Computed values

1. HfSeS (P3m1): r2SCAN+rVV10 electron mass (in the ab plane) 0.44 m_e, electron mass (along c) 2.2 m_e
2. Rb2Zn3(SeO3)4 (P21/c): BLYP volume 20.0 Å³/atom [experiment: volume 17.32 Å³/atom (293 K, diffraction)]
3. Rh2O3(II)-type Al2O3, S dopant on an O site, position 8d, fractional coordinates 0.15, 0.39, 0.4, growth limit with the lowest E_form for this defect: r2SCAN with HSE06 band edges (remark: further charges may be stable) formation energy with Fermi level at valence band top (charge +4) -2.73 eV, formation energy with Fermi level at valence band top (charge +3) -0.97 eV, formation energy with Fermi level at valence band top (charge +2) -0.52 eV, formation energy with Fermi level at valence band top (charge +1) 1.36 eV, formation energy with Fermi level at valence band top (charge 0) 3.41 eV
4. Fd-3m ZnAl2O4(111) on a Pbcm PbO(100) substrate: r2SCAN+rVV10 shortest distance across 1.74 Å
5. Ta5Ga2Al (I4/mcm): r²SCAN states at the Fermi level 0.50 per eV per atom
6. Na3NpGe2Te6 (C2/m): r2SCAN+rVV10 formation energy -0.70 eV/atom
7. β′-MoO3: r²SCAN bulk modulus 34 GPa
8. MgTa2B6 (P6/mmm): r²SCAN unscreened plasma energy of free electrons 4.68 eV, least unscreened plasma energy over polarisations 3.85 eV, lowest plasmon 23.47 eV, sunlight absorbed by an opaque piece 42 %, daylight through a 10 nm film 21 %, width of hyperbolic range 0.00 eV